DFT results

crystal & space group & case & observed & method & remark & result \\
\hline
CuFe5O8 & F-43m & - & - & r2SCAN+U & - & number of 3d electrons per copper atom in filled states 9.6; DOS-weighted average of E − E_VBM over occupied Cu 3d states -0.88 eV; number of 3d electrons per iron atom in filled states 5.7; DOS-weighted average of E − E_VBM over occupied Fe 3d states -7.17 eV; number of 2p electrons per oxygen atom in filled states 5.2; DOS-weighted average of E − E_VBM over occupied O 2p states -4.82 eV \\
monoclinic MnPt3Al & #15 & - & - & DFT (r2SCAN) & - & absolute value of the nuclear quadrupole coupling constant of aluminum 3.13 MHz; highest Al NQR frequency 0.852 MHz \\
Ti5Si3 & I4/mcm & - & Ti5Si3 (hexagonal, P63/mcm): density = 4.32 g/cm³ (X-ray density) & DFT (PBEsol) & - & density ρ 4.53 g/cm^3; E_hull (compound itself excluded from the hull) 23 meV/atom; DOS(EF) 0.65 per eV per atom \\
tetragonal NOClF4 & #108 & at a pressure of 1.5 GPa & - & vdW-DF2 & - & volume 13.9 Å3/atom \\
K2NaThF8 & Pmmm & - & - & DFT (r2SCAN) & - & absolute energy difference between the majority- and minority-spin VBMs 0.11 eV \\
MgGa2SnAs4 & I-4 & - & - & hybrid DFT (HSE06) & - & calculated direct band gap 0.98 eV \\
fluorite-type PtSn2 & - & - & - & DFT (r2SCAN) & - & calculated SOC-corrected band gap 0.00 eV \\
tetragonal Zr2PtPd3Si4 & #115 & - & - & HISS+SOC & - & volume 15.7 Å3/atom \\
tetragonal CuIn2PSe2 & #119 & p-type conduction & - & r2SCAN+SOC & The undoped crystal's own electrons and holes change the coefficient by 10 μV/K or more up to 10¹⁸ per cm³ at 300 K, up to 10¹⁹ at 600 K and up to 10²⁰ at 900 K, and the second set's often at heavier doping and lower temperature too. Those values, of which some even have their sign reversed, hang on the gap, and on giving electrons and holes the same relaxation time. r2SCAN usually makes a gap too narrow & maximum S²σ/τ at 600 K 34 ×10¹⁰ W/(m K² s); maximum S²σ/τ at 900 K 55 ×10¹⁰ W/(m K² s) \\
orthorhombic Mn2SiO4 (manganese orthosilicate) & #62 & - & bulk modulus = 128.8 GPa (ultrasonic resonance) & DFT (LDA) & - & bulk modulus B0 136 GPa \\
monoclinic Bi5S7 & #12 & - & - & r2SCAN+rVV10 & - & bulk modulus B0 44 GPa \\
KSrCuI4 & P21/m & - & - & r2SCAN+rVV10 & - & formation energy relative to the convex hull 28 meV/atom; cohesive energy 3.18 eV atom⁻¹; density ρ 4.48 g/cm^3; formation energy with SOC -1.336 eV atom⁻¹ \\